Computed values

When NiAl2 (Fm-3m) (at the lattice parameters of NiSi2) is calculated with PET-OMat-S (machine-learned potential) (remark: without LO-TO splitting), the maximum zone-center phonon frequency (no LO-TO splitting) is 374 1/cm. We ran PBEsol on In2GaAlSb4 (Amm2) (-0.5% biaxial strain parallel to (001)) (remark: without LO-TO splitting) and found that its maximum zone-center phonon frequency (no LO-TO splitting) is 300 1/cm. We ran PET-MAD-S 1.6 (machine-learned potential) on SrCu2Se2 (I4/mmm) (remark: without LO-TO splitting) and found that its maximum zone-center phonon frequency (no LO-TO splitting) is 193 1/cm. When AlGaP2O8 (C2) is calculated with PBEsol (remark: without LO-TO splitting), the maximum zone-center phonon frequency (no LO-TO splitting) is 1186 1/cm. When LaNiZnAl (R3m) is calculated with PET-OMat-S (machine-learned potential) (remark: without LO-TO splitting), the maximum zone-center phonon frequency (no LO-TO splitting) is 298 1/cm. Experimentally, Ag2WO4 (Fd-3m) has a highest zone-centre phonon of 912 cm⁻¹ (powder, micro-Raman). When Ag2WO4 (Pnn2) is calculated with HSEsol (remark: without LO-TO splitting), the maximum zone-center phonon frequency (no LO-TO splitting) is 938 1/cm. We ran PET-OMat-S+D3(BJ) (machine-learned potential) on RbLiTe (P-6m2) (remark: without LO-TO splitting) and found that its maximum zone-center phonon frequency (no LO-TO splitting) is 347 1/cm. When GdMoN3 (Cmcm) is calculated with r²SCAN (remark: without LO-TO splitting), the maximum zone-center phonon frequency (no LO-TO splitting) is 934 1/cm. When triclinic La2W2O9 is calculated with r²SCANh (remark: without LO-TO splitting), the maximum zone-center phonon frequency (no LO-TO splitting) is 933 1/cm. Experiment gives CdGa2S4 (I-4) a highest zone-centre phonon of 363 cm⁻¹ (single crystal, room-temperature Raman). When defect chalcopyrite CdGa2S4 (I-4) is calculated with PET-OMAD-S (machine-learned potential) (remark: without LO-TO splitting), the maximum zone-center phonon frequency (no LO-TO splitting) is 354 1/cm. We ran r²SCAN on Ag2Mn3S6 (C2/m) (remark: without LO-TO splitting) and found that its maximum zone-center phonon frequency (no LO-TO splitting) is 333 1/cm. We ran HSE12 on IrPd (P-6m2) (remark: without LO-TO splitting) and found that its maximum zone-center phonon frequency (no LO-TO splitting) is 195 1/cm.